Benchmark for YRuO3 (Pnma)

### Band gap
| source | value | notes |
|---|---|---|
| r2SCANh | 1.38 eV | calculated |
| MS-PBEl | 0.00 eV | calculated |
| r²SCAN | 0.31 eV | calculated |
| TM | 0.00 eV | calculated |
| PBEsol+DMFT | 0.00 eV | calculated |
| vdW-DF-C09 | 0.00 eV | calculated |
| r2SCAN+rVV10 | 0.00 eV | calculated |
| WC | 0.00 eV | calculated |
| HSE | 1.77 eV | calculated |
| GGA-PBEsol | 0.00 eV | calculated |
| AM05 | 0.00 eV | calculated |
| lab | 0.07 eV | temperature dependence of resistivity |